First-principles data

[r2SCAN+rVV10] CsTbCdSe₃ (Cmcm, no. 63): 11 component of the elastic stiffness tensor in Voigt notation = 64.8 GPa, 12 component of the elastic stiffness tensor in Voigt notation = 15.6 GPa, 13 component of the elastic stiffness tensor in Voigt notation = 14.1 GPa, 22 component of the elastic stiffness tensor in Voigt notation = 35.1 GPa, 23 component of the elastic stiffness tensor in Voigt notation = 10.5 GPa, 33 component of the elastic stiffness tensor in Voigt notation = 81.1 GPa
[r2SCAN+U] ZnCr(BO₃)₂ (R3̄, no. 148): shear modulus of elasticity = 79.4 GPa, tensile modulus = 208 GPa, Poisson's ratio = 0.31, D_calc = 4.43 g/cm³, hydrostatic bulk modulus = 173 GPa, universal anisotropic index = 0.71
[r2SCAN+rVV10] K₃CeBi₂S₆ (C2/m, no. 12): E_above_hull = 0.0 meV/atom, cohesive energy (E_coh) = 3.91 eV per atom, D_calc = 4.42 g/cm³, formation energy with SOC = -1.293 eV per atom
[r2SCAN] Pt5Cu2Si (Pbam): density of states at the Fermi level = 0.56 per eV per atom
[r2SCAN] La₃CuGeS₇ (P6₃, no. 173): electron band mass = 0.87 m0
[r2SCAN] La₅YO₈(NO₃)₂ (P1̄, no. 2): Wulff-shape surface energy Σγ_hkl A_hkl/ΣA_hkl = 0.36 J/m2, largest {hkl} Wulff area fraction = 39 %, flatness of the equilibrium crystal shape = 1.15, elongation of the Wulff shape = 1.7, sphericity of the Wulff shape = 0.81, energy of formation for a particle 5 nanometres in size = -2.614 eV per atom
[r2SCAN] SrMgPH (R3̄m, no. 166): enthalpy of formation = -0.95 eV per atom
[r2SCAN] La₂PdPt₄As₃ (P4̄m2, no. 115): n(Pt 5d) per atom summed over filled states = 8.9, occupied Pt 5d band center relative to the Fermi level = -3.65 eV, n(As 4s) per atom summed over filled states = 1.6, occupied As 4s band center relative to the Fermi level = -12.03 eV, n(As 4p) per atom summed over filled states = 3.5, occupied As 4p band center relative to the Fermi level = -4.56 eV
[r2SCAN+rVV10] MoO₂(NO₃)₂ (P2₁/c, no. 14): 44 component of the elastic stiffness tensor in Voigt notation = 3.1 GPa, 55 component of the elastic stiffness tensor in Voigt notation = 8.8 GPa, 66 component of the elastic stiffness tensor in Voigt notation = 5.5 GPa, 15 component of the elastic stiffness tensor in Voigt notation = 0.6 GPa, 25 component of the elastic stiffness tensor in Voigt notation = -3.8 GPa, 35 component of the elastic stiffness tensor in Voigt notation = -6.0 GPa
[HSE06, as a correction to r2SCAN+rVV10] Mg₂TeCl₂ (R3̄m, no. 166), (0001) face: surface HSE06 ionization potential = 4.98 eV, electron affinity χ of the lowest-energy surface calculated with HSE06 = 2.97 eV
[r2SCAN] La₂Pt₂In (P4/mbm, no. 127): unscreened Drude plasma energy = 3.81 eV, smallest principal value of unscreened ħω_p = 3.66 eV, lowest plasmon energy ħω_pl = 10.66 eV, −ε′/ε″ (633 nm) = 0.02, solar absorptance α_s (opaque) = 43 %, visible light transmission (VLT) through a 10 nm film = 34 %
[r2SCAN+rVV10 with HSE06 band edges] GeSb₄S₇ (P2₁/m, no. 11), substitutional holmium impurity at the antimony site, at (0.85, 0.25, 0.45) on a 2e lattice site (remark: further charges may be stable; 4f levels left out): (2+/0) CTL above the VBM = 0.06 eV, (2+/0) CTL below the CBM = 1.57 eV, (0/2-) CTL above the VBM = 1.48 eV, (0/2-) CTL below the CBM = 0.15 eV
[r2SCAN] BaZn₂Si₂O₇ (Cmcm, no. 63), T = 300 K: median mean free path Λ of thermal energy carriers = 26 nm, median phonon group velocity (heat-carrying modes) = 2.3 km/s, median phonon scattering time for heat-carrying modes = 9.3 ps
[PET-MAD-S 1.6+D3(BJ) (machine-learned potential)] MgSnBi₂ (I4̄2d, no. 122): enthalpy of formation = -0.02 eV per atom
[r2SCAN+rVV10] RbBeInBr₄ (P2₁/m, no. 11): E_above_hull = 6 meV/atom, cohesive energy (E_coh) = 3.20 eV per atom, D_calc = 4.05 g/cm³
[r2SCAN] NiCm₆Si₂S₁₄ (P3, no. 143): main component V_zz of the EFG tensor at Ni = 0.72 ×10²¹ V/m², EFG asymmetry parameter η at the Ni site = 0.00, size of the Ni NMR quadrupolar coupling C_Q = 2.83 MHz, Ni NQR frequency ν_NQR (highest line) = 1.41 MHz
[r2SCAN+rVV10] C₉H₂₁AuBr₅P (Cc, no. 9): computed electronic band gap = 1.93 eV
[r2SCAN+rVV10 with HSE06 band edges] As₂Te₃(001) [C2/m]/SiS₂(010) [Ibam] interface: valence-band offset (As₂Te₃ minus SiS₂) = 2.06 eV, conduction-band offset (As₂Te₃ minus SiS₂) = -1.15 eV
[WC] D03 Fe₃Ga: mean atomic volume = 11.6 Å3/atom [experiment: Fe3Ga (Pm-3m): volume 12.45 Å³/atom (diffraction)]
[r2SCAN+SOC] Ta₅W₂ (R3̄m, no. 166): density of states within about 0.4 eV of the Fermi energy = 0.914 states/eV per atom
[r2SCAN] antiperovskite Mg₃PN: E_above_hull = 14 meV/atom, cohesive energy (E_coh) = 3.54 eV per atom, D_calc = 2.74 g/cm³
[HSE06] Pb₅Se₄Te (C2/m, no. 12), +0.75% [001] uniaxial strain (remark: without LO-TO splitting): maximum zone-center phonon frequency (no LO-TO splitting) = 134 cm⁻¹
[r2SCAN] Al₅P₂As₂Sb (R3m, no. 160): enthalpy of formation = -0.56 eV per atom
[HSE06] Zn8Se7S (F-43m), Al on Zn's site, site 16e at 0.13 0.13 0.13: (+/0) CTL above the VBM = 2.44 eV, (+/0) CTL below the CBM = 0.02 eV